Calculated properties

Calculations on the (011) surface of CaLaPdZn (Amm2) (ending in Zn over Pd) with DFT-r2SCAN yield a work function of 3.71 eV. Calculations on PbGaPuO5 (C2/c) with DFT-r2SCAN yield an electron mass (at 4° from c) of 20 m_e. Calculations on a 2D form of ScPS4 (No. 2) (2 monolayers) with r²SCAN+D3(BJ) (remark: doubtful: the result may have an error that comes from the set-up or the analysis) yield a mean electron mass of 1.23 electron masses. With r²SCAN with HSE06 band edges, we obtain for the Sb_Sn defect in BeSnAsP (No. 24) (remark: further charges may be stable) a zero phonon line (hole capture at charge 0) of 0.96 eV, a relaxation energy (hole capture at charge 0) of 0.24 eV, a mean phonon energy (hole capture at charge 0) of 31 meV, a lower bound on the Huang Rhys factor (hole capture at charge 0) of 7.7, a classical barrier to nonradiative capture (hole capture at charge 0) of 0.54 eV and an emission peak if radiative (hole capture at charge 0) of 0.72 eV. With DFT-r2SCAN, we obtain for Si3GeO8 (No. 5) a volume of 14.4 Å³ per atom. With DFT-r2SCAN, we obtain for Mg2ScNbO6 (No. 12) (remark: doubtful: two programs disagree under PBEsol) a lowest optical phonon at the zone centre (negative if imaginary) of -46.54 cm⁻¹. Calculations on SrAl2Ge2 (No. 164) with DFT-r2SCAN yield a mean phonon frequency (Sr) of 113 cm-1, a mean phonon frequency (Al) of 253 cm-1 and a mean phonon frequency (Ge) of 161 cm-1. With DFT-HSE06, we obtain for Fe5ZrO8 (No. 160) a largest atomic moment of 3.94 μB, a magnetisation of 0.89 T and a lead of parallel spins over the best other order of -99 meV per magnetic atom. With r²SCAN+rVV10, we obtain for AuSn2Bi (No. 63) a colour CIELAB (L*) of 90, a colour CIELAB (a*) of -2, a colour CIELAB (b*) of 1 and a colour CIELAB (C*) of 2. Calculations on Ba2SrCaO4 (No. 123) with rigid-ion Morse (force field) yield a volume of 18.3 Å³ per atom. Calculations on ZrTaB3 (Cmcm) with DFT-r2SCAN yield a states at the Fermi level of 0.14 per eV per atom. Measurements on MgNb2O6 (Pbcn) find a highest zone-centre phonon of 906.8 cm⁻¹ (powder, doped, Raman). With DFT-PBEsol, we obtain for MgNb2O6 (No. 12) (remark: without LO-TO splitting) a top optical phonon of 854 cm⁻¹. With r²SCAN+rVV10, we obtain for Ca2AuTe (No. 63) a field gradient Vzz (Te) of 2.64 ×10²¹ V/m² and a field gradient's asymmetry (Te) of 0.63. With r²SCAN+rVV10, we obtain for RbAgPtCl6 (No. 149) a mean Bader basin volume (Rb) of 28.6 Å³, a mean Bader basin volume (Ag) of 20.1 Å³, a mean Bader basin volume (Pt) of 14.2 Å³ and a mean Bader basin volume (Cl) of 30.9 Å³. With r²SCAN+U, we obtain for CuFeGaO4 (No. 74) a bulk modulus of 181 GPa. With DFT-r2SCAN, we obtain for Bi2CuRuO6 (No. 14) a net moment of 0.00 μB per atom. With r²SCAN+rVV10, we obtain for Rb2Ce2TiS6 (C2/m) a magnetisation of 0.074 T and a spin polarisation at Fermi level of 100 %. Calculations on Ti2VTe6 (No. 12) with r²SCAN+rVV10 yield a quadrupole coupling size (V) of 4.77 MHz and a highest NQR line (V) of 0.936 MHz. With r²SCAN+rVV10, we obtain for C20H11ClN2O3 (No. 2) a mean electron mass of 4.90 electron masses. With DFT-r2SCAN, we obtain for La4Zn3 (No. 166) a colour CIELAB (L*) of 81, a colour CIELAB (a*) of 0.00, a colour CIELAB (b*) of -3 and a colour CIELAB (C*) of 3. Calculations on MnZrO3 (No. 161) with DFT-HSE06 yield a theoretical band gap of 4.58 eV. With r²SCAN+rVV10, we obtain for I41/a SrWO4(001) on P4/nmm LiOH(001) a work of separation of 0.301 J/m², a shortest distance across of 1.74 Å and an interface dipole of 0.931 eV. With DFT-r2SCAN, we obtain for BaCaPtO3 (No. 12) a field gradient Vzz (Ba) of -5.86 ×10²¹ V/m², a field gradient's asymmetry (Ba) of 0.37, a quadrupole coupling size (Ba) of 33.4 MHz, a highest NQR line (Ba) of 17.1 MHz, a field gradient Vzz (Ca) of -2.48 ×10²¹ V/m² and a field gradient's asymmetry (Ca) of 0.20. With r²SCAN+rVV10, we obtain for Al2SbAs (No. 115) a net moment of 0.00 μB per atom.